First-principles data

titanium monotelluride (space group P$\bar{6}$m2, hexagonal) | GGA-PBEsol | volume per atom 20.4 Å3/atom [observed: TiTe (P63/mmc): volume = 20.34 Å³/atom (diffraction)]